orthorhombic dibismuth triselenide by HSE06 => computed bandgap energy 1.54 eV [experiment: Bi2Se3 (quintuple-layer structure, R-3m): band gap = 0.3 eV (ARPES)]
Ba0.095Pb0.905TiO3 [P4mm], random solid solution by HSE06 => computed bandgap energy 3.13 eV
Ni5AgSe [P4/mmm] by PBEsol+DMFT => computed bandgap energy 0.00 eV
Fr2KBiH2F4 [I4/mmm] by PBEsol => computed bandgap energy 2.09 eV
Cs2UO4 [I4/mmm] by HSE06 => computed bandgap energy 3.65 eV
Co4Ga [I4/m], no spin by HSE06 => computed bandgap energy 0.00 eV
BaB2S4 [P21/c] by HSE06 => computed bandgap energy 3.66 eV
MnFe2Co3 [P4/mmm], -2.4% biaxial strain in the (110) plane by HISS => computed bandgap energy 0.00 eV